r²SCAN predicts that In3Ga4P4As3 (R3m) (-3% biaxial strain in the (0001) plane) has a calculated band-gap energy of 0.5 eV.
DD-r2SCANH with spin-orbit coupling gives potassium cuprate(III) (Cmcm, no. 63) a calculated band-gap energy of 4.3 eV.
HSE06 gives Cd5Te4S (R3m, no. 160) a calculated band-gap energy of 1.2 eV.
HSE06 predicts that CaGaAs (Cmcm, no. 63) has a calculated band-gap energy of 0.0 eV.
r2SCAN+rVV10 predicts that Cs3InP2 (P-1, no. 2) has a calculated band-gap energy of 1.1 eV.
r²SCAN gives MnFeGa (Pnma) a calculated band-gap energy of 0.0 eV.
HSE06 gives Sc5As4P (I4/m, no. 87) a calculated band-gap energy of 0.0 eV.
HSE06 gives Na2AgUSe4 (P2/m, no. 10) a calculated band-gap energy of 0.4 eV.
r²SCAN gives Y2Cu3Sn6 (I4mm, no. 107) a calculated band-gap energy of 0.0 eV.
HSE06@PBE gives NaO (P63/mmc) a calculated band-gap energy of 3.9 eV.
HISS predicts that Ca5As4P4 (C2/m, no. 12) has a calculated band-gap energy of 2.0 eV.
HSE06 predicts that a chemically disordered alloy of Cu1.5Ag0.5CdGeS4 (Pmn21, no. 31) has a calculated band-gap energy of 1.6 eV.
HSE06 gives Ba3U2VS9 (P-3m1, no. 164) a calculated band-gap energy of 1.3 eV.
M08-SO predicts that Hg5S2Se2Te (Imm2, no. 44) has a calculated band-gap energy of 0.9 eV.
MS-B86bl predicts that Zr3Fe (P4/mmm, no. 123) has a calculated band-gap energy of 0.0 eV.
HSE06 gives ZrV(PO4)3 (R3c, no. 161) a calculated band-gap energy of 2.6 eV.
HSE06 predicts that PrNdCl6 (P-6) (remark: 4f levels left out) has a calculated band-gap energy of 5.6 eV.
rVV10 gives the (1 1 0) MgHgTe2 surface (I-42d, no. 122) (t_film = 13.7 Å) a calculated band-gap energy of 1.1 eV.
PBE gives BaCuTeF (P4/nmm, no. 129) a calculated band-gap energy of 1.0 eV. Experimentally, it has a band gap of 2.3 eV.
B3LYP predicts that KLaSe2 (P-3m1, no. 164) has a calculated band-gap energy of 3.6 eV.
DD-r2SCANH with spin-orbit coupling predicts that lanthanum dioxymonocyanamide (Cmce, no. 64) has a calculated band-gap energy of 5.7 eV.
r²SCAN gives MnP2 (Pnnm) a calculated band-gap energy of 0.0 eV.
PBEsol gives HfZrN2 (P4/mmm, no. 123) a calculated band-gap energy of 0.0 eV.
mBEEF predicts that Ag2HgGeS4 (I-42m, no. 121) has a calculated band-gap energy of 0.7 eV.